DFT results

At the r²SCAN level, pyrite-type platinum diantimonide [Pa-3] shows a C12 of 53.6 GPa and a C13 of 53.6 GPa. Measurements on it find a C12 of 68 GPa (pyrite, single crystal, 298 K, ultrasonic pulse-echo).
According to GGA-PBEsol, CrCo3 intermetallic [I4/mmm] (remark: doubtful) has a C12 of 189.2 GPa, a C13 of 166.2 GPa, a C33 of 342.2 GPa, a C44 of 207.3 GPa, a largest local magnetic moment (spin contribution) of 1.002 μ_B and a ν_VRH of 0.236.
At the r²SCAN level, nickel shows a C12 of 174.9 GPa, a C44 of 145.6 GPa, a largest local magnetic moment (spin contribution) of 0.738 μ_B, a ν_VRH of 0.291, a polycrystalline longitudinal elastic wave velocity v_l of 6.261 km s⁻¹ and a polycrystalline shear wave velocity of 3.401 km s⁻¹. Measurements on it find a C12 of 147.3 GPa (single crystal, 293 K, adiabatic), a C44 of 131.7 GPa (0 K), an ordered moment of 0.62 μB (for Ni, neutron scattering), a Poisson's ratio of 0.32 (fcc, polycrystal, derived from measured elastic moduli), a longitudinal speed of sound of 5810 m/s, or 5.81 km/s (fcc, 293 K) and a transverse speed of sound of 3.017 km/s (fcc, polycrystal).